Calculated properties

GGA-PBEsol run on orthorhombic Ag1 Ta1 W2 [Cmm2, no. 35] finished: calculated energy band gap = 0.00 eV
r2SCAN meta-GGA run on hexagonal N2 Nb1 V1 [P-6m2, no. 187] finished: formation energy per atom = -1.27 eV per atom
PBE0 run on tetragonal C4 K2 N4 Pd1 [I4_1/amd, no. 141] finished: volume per atom = 19.5 Å³ per atom; vs lab value: C4 K2 N4 Pd1 (P21/c): volume 20.44 Å³/atom (diffraction)
r²SCAN+rVV10 run on hexagonal As2 Cl1 Li1 O3 [P6mm, no. 183] finished: formation energy per atom = -1.50 eV per atom